Simulation summary

SrAl7 (Fm-3m)
functional: r2SCAN meta-GGA
E_form: 0.16 eV/atom

Cr2K2Te6Ti (C2/m)
functional: r2SCAN+rVV10
E_form: -0.80 eV/atom

As2Bi2MnPd7 (I4/mmm)
functional: r2SCAN meta-GGA
E_form: -0.33 eV/atom

Ag2Cl8PuSr (P-1)
functional: r2SCAN+U
E_form: -1.73 eV/atom

Ni2Se3 (Pbcn)
functional: r2SCAN+rVV10
E_form: -0.30 eV/atom

Ag3Au3CuIn5 (P3m1)
functional: WC
remark: doubtful: it includes the strain energy of another functional's geometry
E_form: 0.02 eV/atom

FePt3 (I4/mmm)
functional: OFR2
remark: doubtful: it includes the strain energy of another functional's geometry
E_form: -0.17 eV/atom
observed: FePt3 (Pm-3m): formation enthalpy -82.78 kJ/mol, or -0.2145 eV/atom (high-temperature direct synthesis calorimetry)

LaPd5Ge2 (Immm)
functional: r2SCAN meta-GGA
E_form: -0.70 eV/atom

MoSe8V2W (Cm)
functional: r2SCAN+D3(BJ)
remark: doubtful: it includes the strain energy of another functional's geometry
E_form: -0.74 eV/atom

GdO2Y (R-3m)
functional: r2SCAN meta-GGA
E_form: -3.09 eV/atom

magnesium telluride (MgTe) (P6_3/mmc)
functional: r2SCAN+rVV10
E_form: -1.00 eV/atom
observed: MgTe (wurtzite, P63mc): formation enthalpy -209.3 kJ/mol (298 K)

AlSb3W2 (P-4m2)
functional: DFT (PBEsol)
E_form: 0.30 eV/atom